{"compound": "FeSrB (1 0 0) surface", "space_group": "#129", "system": "thickness t = 7.4 Å", "method": "HSE06", "calculated electronic band gap [eV]": 0.00}
{"compound": "CdHgZnTe3", "space_group": "Imm2", "method": "RS-DDH", "calculated electronic band gap [eV]": 0.92}
{"compound": "GdBaO₃", "space_group": "#167", "method": "HSE06", "calculated electronic band gap [eV]": 0.00}
{"compound": "MnCa₂SrBr₈", "space_group": "#10", "method": "HSE06", "calculated electronic band gap [eV]": 5.15}
{"compound": "Ni2PtAu", "space_group": "P4/mmm", "method": "r²SCAN", "calculated electronic band gap [eV]": 0.00}
{"compound": "AcHF₁₀B₂", "space_group": "#11", "method": "HSE06", "calculated electronic band gap [eV]": 10.05}
{"compound": "Hf3InO", "space_group": "Cmcm", "method": "EV93", "calculated electronic band gap [eV]": 0.00}
{"compound": "palmierite-type Sr₃P₂O₈", "method": "optB88-vdW", "calculated electronic band gap [eV]": 5.67}
{"compound": "Ba3TmRu2O9", "space_group": "P63/mmc", "method": "HSE06", "remark": "4f levels left out", "calculated electronic band gap [eV]": 1.57}
{"compound": "Pb₂TlBrF₄", "space_group": "#123", "method": "HSE06", "calculated electronic band gap [eV]": 3.81}
{"compound": "GeSe", "space_group": "R-3m", "system": "+1.2% shear strain between [1-100] and [11-20]", "method": "HSEsol", "remark": "doubtful: the gap is so narrow that the bands may be crossed or inverted", "calculated electronic band gap [eV]": 0.12, "expt.": "unstrained GeSe (orthorhombic, Pnma): band gap = 1.14 eV (single crystal)"}
{"compound": "ZnPtC₆N₆", "space_group": "#225", "method": "r²SCAN", "calculated electronic band gap [eV]": 5.44}
{"compound": "SnZnSb₂", "space_group": "#122", "system": "uniaxial strain ε = +1.6% along [110]", "method": "HSE06", "calculated electronic band gap [eV]": 0.40, "expt.": "unstrained SnZnSb2 (chalcopyrite, I-42d): band gap = 0.4 eV"}
{"compound": "CrCuCs₂S₄", "space_group": "#15", "method": "r2SCAN+rVV10", "calculated electronic band gap [eV]": 0.28}
{"compound": "ScSI", "space_group": "#59", "system": "cell and ions relaxed in r2SCAN+rVV10", "method": "G0W0 from PBE", "calculated electronic band gap [eV]": 3.24}
{"compound": "SnPdSr", "space_group": "#62", "method": "HSE06", "calculated electronic band gap [eV]": 0.00}
{"compound": "Al₂CuV", "space_group": "#123", "system": "in the VPtAl₂ lattice", "method": "PBEsol", "calculated electronic band gap [eV]": 0.00}
{"compound": "C17H13NOS2", "space_group": "P-1", "method": "HSE06", "calculated electronic band gap [eV]": 2.50}
{"compound": "CrCl", "space_group": "#139", "method": "HSE06", "calculated electronic band gap [eV]": 0.05}
{"compound": "SnCdRb₂Te₄", "space_group": "#121", "method": "HSE06", "calculated electronic band gap [eV]": 1.51}
{"compound": "TiAs", "space_group": "#194", "system": "uniaxial strain ε = +4.5% along [11-20]", "method": "LDA", "calculated electronic band gap [eV]": 0.00}
{"compound": "ordered PdIn₀.₅Al₀.₅", "space_group": "#194", "method": "HSE06", "calculated electronic band gap [eV]": 0.00}
{"compound": "SmCsGeSe₄", "space_group": "#19", "method": "HSE06", "remark": "4f levels left out", "calculated electronic band gap [eV]": 2.65, "expt.": "band gap = 2.2 eV (orthorhombic)"}
{"compound": "WSrNa₂F₈", "space_group": "#47", "method": "HSE06", "calculated electronic band gap [eV]": 3.08}
{"compound": "Cs₄SiTe₄", "space_group": "#218", "method": "HSE06", "calculated electronic band gap [eV]": 2.82}
{"compound": "YBSe₃", "space_group": "#14", "method": "HSE06", "calculated electronic band gap [eV]": 2.27}
{"compound": "C₁₇H₁₃NO₄", "space_group": "#4", "method": "HSE06", "calculated electronic band gap [eV]": 3.54}
{"compound": "ZnCoSr₂O₂Se₂", "space_group": "#156", "system": "uniaxial strain ε = -0.5% along [11-20]", "method": "LC-ωPBE", "remark": "not the ground state", "calculated electronic band gap [eV]": 7.35}
{"compound": "Ca2InSi", "space_group": "Amm2", "method": "r²SCAN", "calculated electronic band gap [eV]": 0.00}
{"compound": "Pt₅ZrSi", "space_group": "#123", "method": "HSE06", "calculated electronic band gap [eV]": 0.00}